DFT results

Compound & Space group & Method & Remark & Net moment [μB/atom] & observed \\
\hline
WNi$_6$Rh$_2$ & C2/m & r²SCAN & - & 0.38 & - \\
LiMnInCl$_4$ & P2$_1$/m & r²SCAN+U+rVV10 & - & 0.00 & - \\
La$_6$FeIn$_2$ & P$\bar{6}$2m & r²SCAN & - & 0.00 & - \\
CaErIr$_2$ & P4/mmm & r²SCAN & 4f moments left out & 0.00 & - \\
kyanite (Al$_2$SiO$_5$) & - & r²SCAN & - & 0.00 & - \\
LiCdPO$_4$ & Pna2$_1$ & r²SCAN & - & 0.00 & - \\
Sr$_4$GeP & P4/mmm & r²SCAN & - & 0.14 & - \\
RbCu$_2$OsCl$_8$ & P$\bar{1}$ & r²SCAN+rVV10 & - & 0.00 & - \\
VF3Cl & Pm-3m & LAK & doubtful: the run may have ended in a false, metastable or unconverged electronic or spin state & 0.37 & - \\
Ca2TiO4 & I4/mmm & HSE & - & 0.00 & - \\
SrO & P6$_2$22 & r²SCAN & - & 0.00 & - \\
EuSe$_2$ & I4/mcm & RPBE & - & 2.33 & saturation moment per atom = 2.333 μB (tetragonal, single crystal, in a saturating field, 2 K, isothermal magnetisation) \\